At the r²SCAN0 level, monoclinic Cs3Nb2AsSe11 (space group Cc) shows a lattice constant a of 15.420 Å, a lattice parameter b of 14.106 Å, a lattice parameter c of 10.347 Å and a β of 97.70 °. According to HSE06, chalcopyrite LiInTe2 (space group I-42d) has a lattice constant a of 6.469 Å and a lattice parameter c of 12.667 Å. Measurements on LiInTe2 (I-42d) find a = 6.419, c = 12.486 Å (tetragonal). According to r2SCAN, monoclinic Ru4Cu3Al3 (space group Cm) (-0.8% biaxial strain in the (001) plane) has a lattice constant a of 15.15 Å, a lattice parameter b of 2.867 Å, a lattice parameter c of 6.132 Å, a theoretical density of 8.628 g/cm^3, an average nearest-neighbor distance ⟨d_NN⟩ of 2.550 Å and a min. Ru–1NN distance of 2.553 Å. According to rVV10, scacchite (MnCl2) (space group R-3m) has a lattice constant a of 3.685 Å and a lattice parameter c of 17.304 Å. Measurements on MnCl2 (R-3m) find a = 3.686 Å (CdCl2 type). According to RPBE, brown phase BaNd2CuO5 has a lattice constant a of 6.831 Å and a lattice parameter c of 5.937 Å. When it is measured, a = 6.695, c = 5.819 Å (diffraction). According to r2SCAN, orthorhombic PbCd2S3 (space group Imm2) (+3% uniaxial strain along [001]) has a lattice constant a of 4.187 Å, a lattice parameter b of 13.06 Å, a lattice parameter c of 6.252 Å, a theoretical density of 5.131 g/cm^3, an average nearest-neighbor distance ⟨d_NN⟩ of 2.591 Å and a min. S–1NN distance of 2.541 Å. At the r2SCAN level, tetragonal Hf2Rh3 (space group I4/mmm) shows a lattice constant a of 3.285 Å, a lattice parameter c of 15.31 Å, a theoretical density of 13.38 g/cm^3, an average nearest-neighbor distance ⟨d_NN⟩ of 2.688 Å and a mean nearest-neighbour (NN) distance of rhodium for a coordination number of 14 of 2.970 Å. At the r2SCAN level, Hf substituting for V in Mg3V2O8 (space group Cmce) (1 in 4) shows a lattice constant a of 6.109 Å, a lattice parameter b of 11.54 Å, a lattice parameter c of 8.438 Å, an avg. dopant–NN distance (4 neighbors) of 1.951 Å and a change in average atomic volume of 3.969 %. At the r2SCAN level, tetragonal Ir3Si (space group I4/mcm) shows a lattice constant a of 5.254 Å, a lattice parameter c of 7.994 Å, a theoretical density of 18.21 g/cm^3, an average nearest-neighbor distance ⟨d_NN⟩ of 2.472 Å, a min. Si–1NN distance of 2.421 Å and a distance from silicon to the furthest atom in its first coordination sphere of 2.627 Å. Measurements on it find a = 5.22, c = 7.95 Å (U3Si type) and a density of 18.511 g/cm³ (X-ray). At the r2SCAN level, orthorhombic GaAl2P3 (space group C222_1) shows a lattice constant a of 5.470 Å, a lattice parameter b of 16.41 Å, a lattice parameter c of 5.471 Å, a theoretical density of 2.929 g/cm^3 and an average nearest-neighbor distance ⟨d_NN⟩ of 2.368 Å. According to r2SCAN, orthorhombic FeCo7 (space group Pmmm) has a lattice constant a of 2.486 Å, a lattice parameter b of 4.972 Å, a lattice parameter c of 7.077 Å, a theoretical density of 8.891 g/cm^3 and an average nearest-neighbor distance ⟨d_NN⟩ of 2.469 Å. According to r2SCAN, Mn3FeNi2 (space group P4/mmm) (-3% biaxial strain in the (110) plane) has a lattice constant a of 2.884 Å, a lattice parameter c of 8.483 Å, a theoretical density of 7.968 g/cm^3, an average nearest-neighbor distance ⟨d_NN⟩ of 2.428 Å, a min. Ni–1NN distance of 2.418 Å and a distance from nickel to the furthest atom in its first coordination sphere of 2.884 Å. According to r2SCAN, tin incorporated on the aluminum sublattice (site 4 of 4) in monoclinic Sc3InAl4N8 (space group Cm) (1 in 8) has a lattice constant a of 20.14 Å, a lattice parameter b of 3.066 Å, a lattice parameter c of 5.342 Å, an avg. dopant–NN distance (6 neighbors) of 2.193 Å and a change in average atomic volume of 2.150 %. At the HSEsol level, NaCl-type KI shows a lattice constant a of 7.024 Å. Experimentally, KI (Fm-3m) has a = 7.05 Å (298 K). At the r2SCAN level, orthorhombic In4AlPAs4 (space group Imm2) shows a lattice constant a of 4.217 Å, a lattice parameter b of 21.19 Å, a lattice parameter c of 5.965 Å, a theoretical density of 5.090 g/cm^3 and an average nearest-neighbor distance ⟨d_NN⟩ of 2.545 Å. According to r2SCAN, trigonal AlGeP (space group P3m1) has a lattice constant a of 3.920 Å, a lattice parameter c of 9.641 Å, a theoretical density of 3.380 g/cm^3 and an average nearest-neighbor distance ⟨d_NN⟩ of 2.379 Å.